DFT results

According to r²SCAN, Ti6Ni16Ge7 in Fm-3m has a spin polarisation of the current, negative for the minority spin of 0.00 %, a lowest plasma frequency of any direction of 1.96 eV, a highest plasma frequency of any direction of 1.96 eV, a resistivity times mean free path of 24.9 10⁻¹⁶ Ω m², a resistivity times mean free path, along the best axis of 24.9 10⁻¹⁶ Ω m² and a resistivity times mean free path, along the worst axis of 24.9 10⁻¹⁶ Ω m². At the rVV10 level, body-centered cubic Li (remark: from a calculation that gave no moduli) shows an elastic constant C44 of 10.9 GPa and an elastic constant C66 of 10.9 GPa. Experimentally, Li (Im-3m) has a C44 of 9.6 GPa (single crystal). At the r2SCAN with HSE06's shift level, amorphous Ge49Sb19Te32 (remark: a learned potential made the glass; this method failed a lab check: Tauc gap, between like materials) shows a calculated Tauc gap of 0.388 eV. According to r²SCAN, Co2FeAl intermetallic in P4/mmm, No. 123 has a largest atomic moment of 3.00 μB, a magnetisation of 1.32 T, a size of the spin polarisation at Fermi level of 55 % and a lead of parallel spins over the best other order of 5 meV per magnetic atom. In the lab, Co2FeAl (Fm-3m) shows a saturation magnetisation of 1.23 T (bulk). In the lab, CoFe0.5Al0.5 (Pm-3m) shows an ordered moment of 2.68 μB (film, 10 nm, for Fe, 300 K, XMCD sum rules).